Computed values

When A15 BiNb3 is calculated with DFT-PBEsol, the mean linear thermal expansion coefficient at 300 K is 7.679 10⁻⁶/K, the mean Grüneisen parameter at 300 K is 1.884, the heat capacity at constant pressure at 300 K is 97.48 J/(mol K) and the entropy at 298.15 K is 136.32 J/(mol K). We ran PET-OMAD-S (machine-learned potential) on Nb3Rh (space group Pm-3n) and found that its mean linear thermal expansion coefficient at 300 K is 7.416 10⁻⁶/K, its mean Grüneisen parameter at 300 K is 1.703, its heat capacity at constant pressure at 300 K is 97.04 J/(mol K) and its entropy at 298.15 K is 145.52 J/(mol K). When CsCl-type ScMg is calculated with DFT-PBEsol, the mean linear thermal expansion coefficient at 300 K is 14.39 10⁻⁶/K, the mean Grüneisen parameter at 300 K is 1.268, the heat capacity at constant pressure at 300 K is 49.02 J/(mol K) and the entropy at 298.15 K is 63.40 J/(mol K). When LuScSi2O7 (space group C2) is calculated with DFT-PBEsol, the mean linear thermal expansion coefficient at 300 K is 1.845 10⁻⁶/K, the mean Grüneisen parameter at 300 K is 0.359, the heat capacity at constant pressure at 300 K is 187.7 J/(mol K) and the entropy at 298.15 K is 180.8 J/(mol K). We ran DFT-PBEsol on rock-salt ScSb (space group Fm-3m) (remark: doubtful: differences from other cells or methods may come from unequal k-meshes, smearings or other settings) and found that its mean linear thermal expansion coefficient at 300 K is 11.61 10⁻⁶/K, its mean Grüneisen parameter at 300 K is 1.548, its heat capacity at constant pressure at 300 K is 48.48 J/(mol K) and its entropy at 298.15 K is 70.24 J/(mol K). When Pt (space group Fm-3m) is calculated with DFT (r2SCAN), the mean linear thermal expansion coefficient at 300 K is 9.150 10⁻⁶/K, the mean Grüneisen parameter at 300 K is 2.741, the heat capacity at constant pressure at 300 K is 25.91 J/(mol K) and the entropy at 298.15 K is 41.93 J/(mol K). Measurements on Pt (Fm-3m) find a linear thermal expansion coefficient of 9 10⁻⁶/K (face-centered cubic), a Grüneisen parameter of 2.54 (derived from expansion, compressibility and heat capacity), a heat capacity of 26.1 J/(mol K) (at STP) and a standard entropy of 9.95 cal/(mol K) (Ag type (fcc), 298 K). When B2 IrAl (space group No. 221) is calculated with DFT-PBEsol, the mean linear thermal expansion coefficient at 300 K is 7.715 10⁻⁶/K, the mean Grüneisen parameter at 300 K is 2.068, the heat capacity at constant pressure at 300 K is 45.38 J/(mol K) and the entropy at 298.15 K is 53.88 J/(mol K). When zircon-type yttrium orthovanadate (YVO4) is calculated with PET-OMAD-S (machine-learned potential), the mean linear thermal expansion coefficient at 300 K is 4.027 10⁻⁶/K, the mean Grüneisen parameter at 300 K is 0.673, the heat capacity at constant pressure at 300 K is 112.26 J/(mol K) and the entropy at 298.15 K is 116.22 J/(mol K). As measured, it has a linear thermal expansion coefficient of 7.3 10⁻⁶/K and a heat capacity of 104 J/(mol K) (single crystal, 300 K). We ran PET-OMAD-S (machine-learned potential) on rock-salt RbI (space group Fm-3m) and found that its mean linear thermal expansion coefficient at 300 K is 43.88 10⁻⁶/K, its mean Grüneisen parameter at 300 K is 1.673, its heat capacity at constant pressure at 300 K is 52.86 J/(mol K) and its entropy at 298.15 K is 120.50 J/(mol K). Measurements on it find a linear thermal expansion coefficient of 41.5 10⁻⁶/K (300 K), a Grüneisen parameter of 1.487 (rock salt, single crystal, 295 K), a heat capacity of 12.5 cal/(mol K) (298 K) and a standard entropy of 118 J/(mol K) (cubic, 298 K). When Ga3AlN4 (space group No. 215) is calculated with DFT (r2SCAN), the mean linear thermal expansion coefficient at 300 K is 3.423 10⁻⁶/K, the mean Grüneisen parameter at 300 K is 0.820, the heat capacity at constant pressure at 300 K is 135.12 J/(mol K) and the entropy at 298.15 K is 114.96 J/(mol K). When PtPdAs4 (space group No. 14) is calculated with PET-OMAD-S (machine-learned potential), the mean linear thermal expansion coefficient at 300 K is 8.692 10⁻⁶/K, the mean Grüneisen parameter at 300 K is 1.570, the heat capacity at constant pressure at 300 K is 141.30 J/(mol K) and the entropy at 298.15 K is 184.50 J/(mol K). We ran PET-OMAD-S (machine-learned potential) on NaCl-type barium selenide (BaSe) and found that its mean linear thermal expansion coefficient at 300 K is 14.99 10⁻⁶/K, its mean Grüneisen parameter at 300 K is 1.511, its heat capacity at constant pressure at 300 K is 50.00 J/(mol K) and its entropy at 298.15 K is 93.38 J/(mol K). Experiment gives BaSe (Fm-3m) a standard entropy of 89.6 J/(mol K) (298 K). When rock-salt YP (space group Fm-3m) is calculated with DFT (r2SCAN), the mean linear thermal expansion coefficient at 300 K is 8.798 10⁻⁶/K, the mean Grüneisen parameter at 300 K is 1.445, the heat capacity at constant pressure at 300 K is 46.08 J/(mol K) and the entropy at 298.15 K is 55.56 J/(mol K). We ran DFT-PBEsol on WV5N6 (space group No. 189) and found that its mean linear thermal expansion coefficient at 300 K is 4.355 10⁻⁶/K, its mean Grüneisen parameter at 300 K is 1.500, its heat capacity at constant pressure at 300 K is 201.5 J/(mol K) and its entropy at 298.15 K is 135.8 J/(mol K). When InHf3N4 (space group No. 221) is calculated with PET-OMAD-S (machine-learned potential), the mean linear thermal expansion coefficient at 300 K is 7.172 10⁻⁶/K, the mean Grüneisen parameter at 300 K is 1.730, the heat capacity at constant pressure at 300 K is 163.44 J/(mol K) and the entropy at 298.15 K is 183.20 J/(mol K). When HfTe2 (space group P-3m1) is calculated with PET-OMAD-S (machine-learned potential), the mean linear thermal expansion coefficient at 300 K is 16.07 10⁻⁶/K, the mean Grüneisen parameter at 300 K is 0.887, the heat capacity at constant pressure at 300 K is 73.95 J/(mol K) and the entropy at 298.15 K is 132.03 J/(mol K). When Nb4As3P (space group No. 5) is calculated with PET-OMAD-S (machine-learned potential), the mean linear thermal expansion coefficient at 300 K is 7.351 10⁻⁶/K, the mean Grüneisen parameter at 300 K is 1.562, the heat capacity at constant pressure at 300 K is 183.68 J/(mol K) and the entropy at 298.15 K is 218.56 J/(mol K). We ran DFT-PBEsol on HgAgCuSiTe4 (space group No. 82) and found that its mean linear thermal expansion coefficient at 300 K is 7.434 10⁻⁶/K, its mean Grüneisen parameter at 300 K is 0.853, its heat capacity at constant pressure at 300 K is 191.92 J/(mol K) and its entropy at 298.15 K is 350.56 J/(mol K). We ran DFT-PBEsol on CaMgCdSb2 (space group Cm) and found that its mean linear thermal expansion coefficient at 300 K is 14.34 10⁻⁶/K, its mean Grüneisen parameter at 300 K is 1.313, its heat capacity at constant pressure at 300 K is 122.05 J/(mol K) and its entropy at 298.15 K is 203.30 J/(mol K). When ScYS2 (space group No. 123) is calculated with DFT-PBEsol, the mean linear thermal expansion coefficient at 300 K is 12.65 10⁻⁶/K, the mean Grüneisen parameter at 300 K is 1.970, the heat capacity at constant pressure at 300 K is 94.08 J/(mol K) and the entropy at 298.15 K is 115.80 J/(mol K). We ran DFT-PBEsol on MgCa3Te4 (space group No. 221) and found that its mean linear thermal expansion coefficient at 300 K is 21.72 10⁻⁶/K, its mean Grüneisen parameter at 300 K is 2.056, its heat capacity at constant pressure at 300 K is 200.80 J/(mol K) and its entropy at 298.15 K is 334.48 J/(mol K). When B4AsP3 (space group No. 8) is calculated with DFT (r2SCAN), the mean linear thermal expansion coefficient at 300 K is 3.036 10⁻⁶/K, the mean Grüneisen parameter at 300 K is 0.717, the heat capacity at constant pressure at 300 K is 121.52 J/(mol K) and the entropy at 298.15 K is 88.64 J/(mol K). We ran DFT-PBEsol on rutile hafnium oxide (HfO2) and found that its mean linear thermal expansion coefficient at 300 K is 2.468 10⁻⁶/K, its mean Grüneisen parameter at 300 K is 0.646, its heat capacity at constant pressure at 300 K is 57.78 J/(mol K) and its entropy at 298.15 K is 60.84 J/(mol K). Experiment gives HfO2 (monoclinic, P21/c) a linear thermal expansion coefficient of 6.3 10⁻⁶/K (ceramic, mean value up to 1200 °C) and a standard entropy of 59.4 J/(mol K) (298 K). Experiment gives HfO2 (phase not stated) a heat capacity of 58.99 J/(mol K) (298 K). When PdAs2 (space group Pa-3) is calculated with DFT-PBEsol, the mean linear thermal expansion coefficient at 300 K is 8.975 10⁻⁶/K, the mean Grüneisen parameter at 300 K is 1.606, the heat capacity at constant pressure at 300 K is 71.16 J/(mol K) and the entropy at 298.15 K is 92.55 J/(mol K). When zinc-blende beryllium telluride (BeTe) is calculated with DFT-PBEsol, the mean linear thermal expansion coefficient at 300 K is 7.255 10⁻⁶/K, the mean Grüneisen parameter at 300 K is 0.852, the heat capacity at constant pressure at 300 K is 41.28 J/(mol K) and the entropy at 298.15 K is 52.86 J/(mol K). In experiments on BeTe (F-43m), the linear thermal expansion coefficient is 7.66 10⁻⁶/K (zinc blende, 300 K). When zinc-blende silicon carbide (SiC) is calculated with PET-OMAD-S (machine-learned potential), the mean linear thermal expansion coefficient at 300 K is 2.398 10⁻⁶/K, the mean Grüneisen parameter at 300 K is 0.696, the heat capacity at constant pressure at 300 K is 27.46 J/(mol K) and the entropy at 298.15 K is 17.318 J/(mol K). As measured, it has a linear thermal expansion coefficient of 4.4 10⁻⁶/K (β, ceramic, sintered with B and C additives), a heat capacity of 26.86 J/(mol K) (cubic, 298 K) and a standard entropy of 3.97 cal/(mol K) (cubic, 298 K). As measured, SiC (phase not stated) has a Grüneisen parameter of 0.76 (300 K). We ran DFT (r2SCAN) on Mg2CdC3N6 (space group C2/m) and found that its mean linear thermal expansion coefficient at 300 K is 10.41 10⁻⁶/K, its mean Grüneisen parameter at 300 K is 1.253, its heat capacity at constant pressure at 300 K is 200.2 J/(mol K) and its entropy at 298.15 K is 193.4 J/(mol K). We ran DFT-PBEsol on chalcopyrite silver aluminum telluride (AgAlTe2) and found that its mean linear thermal expansion coefficient at 300 K is 5.432 10⁻⁶/K, its mean Grüneisen parameter at 300 K is 0.623, its heat capacity at constant pressure at 300 K is 94.68 J/(mol K) and its entropy at 298.15 K is 166.32 J/(mol K). We ran DFT (r2SCAN) on Rh3CoSi8 (space group No. 221) and found that its mean linear thermal expansion coefficient at 300 K is 8.096 10⁻⁶/K, its mean Grüneisen parameter at 300 K is 1.649, its heat capacity at constant pressure at 300 K is 266.3 J/(mol K) and its entropy at 298.15 K is 293.8 J/(mol K). When zirconium monophosphide (ZrP) (space group No. 225) is calculated with DFT-PBEsol, the mean linear thermal expansion coefficient at 300 K is 8.496 10⁻⁶/K, the mean Grüneisen parameter at 300 K is 1.809, the heat capacity at constant pressure at 300 K is 45.52 J/(mol K) and the entropy at 298.15 K is 53.16 J/(mol K). We ran DFT-PBEsol on CaMg5N2Bi2 (space group No. 139) and found that its mean linear thermal expansion coefficient at 300 K is 14.52 10⁻⁶/K, its mean Grüneisen parameter at 300 K is 1.573, its heat capacity at constant pressure at 300 K is 226.1 J/(mol K) and its entropy at 298.15 K is 277.6 J/(mol K). We ran PET-OMAD-S (machine-learned potential) on tetragonal hafnium dihydride (HfH2) and found that its mean linear thermal expansion coefficient at 300 K is 5.627 10⁻⁶/K, its mean Grüneisen parameter at 300 K is 1.318, its heat capacity at constant pressure at 300 K is 30.24 J/(mol K) and its entropy at 298.15 K is 41.97 J/(mol K).